Calculated properties

| crystal | space group | case | method | remark | result | measured |
|---|---|---|---|---|---|---|
| TiRu(110)/tetragonal ZrO₂(100) | - | - | r2SCAN+rVV10 | this method failed a lab check: work of separation | separation work 2.07 J/m2 | - |
| triclinic C₅H₅NICl (pyridine iodine monochloride) | P1̄, No. 2 | - | r2SCAN+rVV10 | - | electron effective mass 2.60 m₀ | - |
| orthorhombic MnFeInGa | Pmmm, No. 47 | -2% biaxial strain in the (010) plane | DFT (r2SCAN) | - | wavenumber of the lowest-lying optical phonon at the Brillouin zone centre (negative if imaginary) 110.2 1/cm | - |
| rhombohedral CsNa₂BiBr₆ | R3, No. 146 | - | r2SCAN+rVV10 | - | formation energy per atom -1.5 eV/atom | - |
| tetragonal ScGe (scandium monogermanide) | I4₁/amd, No. 141 | no spin | DFT (r2SCAN) | - | mass per unit volume 5.19 g/cm3; cohesive energy per atom 4.72 eV/atom; total DOS at the Fermi energy 0.254 per eV per atom | - |
| orthorhombic SiTe (silicon monotelluride) | Cmc2₁, No. 36 | at 600 K | r2SCAN+rVV10 | - | median vg (heat carriers, lowest-κ direction) 1.2 km s⁻¹; κ-weighted median phonon lifetime for transport along the least conductive direction 23 ps | - |
| monoclinic Sr₂Ir₂In₃Sn | Cm, No. 8 | - | DFT (r2SCAN) | - | shear modulus 32.7 GPa; Young's modulus E 83.6 GPa; Poisson ratio 0.28; mass per unit volume 8.73 g/cm3; B 59.2 GPa; Ranganathan–Ostoja-Starzewski anisotropy index 0.88 | - |
| rhombohedral ordered LaSe₀.₅S₀.₅ | R3̄m, No. 166 | - | hybrid DFT (HSE06) | - | computed band gap 0.0 eV | - |
| RuMo2Te4 | P-1 | - | r2SCAN+rVV10 | - | density of states at the Fermi level with spin-orbit coupling 0.02 per eV per atom | - |
| monoclinic Fr₂NaCoF₆ | C2/m, No. 12 | - | r2SCAN+U shifted to the HSE06 gap | - | n∞ 1.58; ε∞ 2.49; index of refraction at 589 nm 1.60; birefringence Δn at long wavelengths 0.008; optical birefringence at 589 nm 0.009; Abbe number 46 | - |
| V₂C(111)/Sr₃SiO₅(101) | - | - | r2SCAN+rVV10 | - | shortest nearest-neighbor distance across the interface 1.78 angstrom; dipole potential step across the interface 1.36 eV | - |
| orthorhombic CsCuPu₂S₄ | Cmcm, No. 63 | - | DFT (r2SCAN) | - | Js 0.57 T | - |
| monoclinic ordered NaAl₀.₅Ga₀.₅S₂ | C2, No. 5 | - | hybrid DFT (HSE06) | - | computed band gap 4.0 eV | - |
| tetragonal La₅YAu₄Hg₂ | I4mm, No. 107 | - | DFT (r2SCAN) | - | formation energy per atom -0.8 eV/atom | - |
| orthorhombic La₃SiTe₂ | Fddd, No. 70 | - | r2SCAN+rVV10 | - | DOS(EF) 0.38 per eV per atom | - |
| (100)-oriented D011 nickel trialuminide surface | - | Al termination above Ni | DFT (r2SCAN) | - | surface formation energy 1.4 J/m2 | - |
| InP(110)/NaInSe₂(101̄4) | - | - | r2SCAN+rVV10 | - | separation work 0.623 J/m2; shortest nearest-neighbor distance across the interface 2.61 angstrom; dipole potential step across the interface 0.960 eV | - |
| rhombohedral NaCd₄As₃ | R3̄m, No. 166 | - | DFT (r2SCAN) | - | volume 25 Å3/atom | volume 24.12 Å³/atom (200 K, diffraction) |
| orthorhombic Ni₃SeS₂ | Imm2, No. 44 | - | DFT (r2SCAN) | - | net magnetic moment μ 0.1 μ_B/atom | - |
| rhombohedral Sc₃ReO | R3̄c, No. 167 | - | DFT (r2SCAN) | - | computed band gap 0.0 eV | - |
| orthorhombic Sr₃SiO | Imma, No. 74 | - | rMGGAC | - | computed lowest direct band-gap energy E_dir 0.703 eV | Sr3SiO (Pnma): optical gap 0.84 eV (from a Tauc plot for a direct gap, at room temperature, by diffuse reflectance, on a pressed powder) |
| orthorhombic Tl₂UF₆ | Immm, No. 71 | - | r2SCAN+U | - | energy above the hull (EAH) 6 meV/atom; mass per unit volume 7.38 g/cm3 | - |
| monoclinic ordered Na₀.₅Li₁.₅BeS₂ | Cm, No. 8 | - | hybrid DFT (HSE06) | - | computed band gap 5.1 eV | - |
| TiPtSn(100)/KGa₃(112) interface | - | - | r2SCAN+rVV10 with HSE06 band edges | - | valence band offset ΔEv (positive if lower in KGa₃) -0.40 eV; conduction band offset ΔEc (positive if lower in KGa₃) 0.29 eV | - |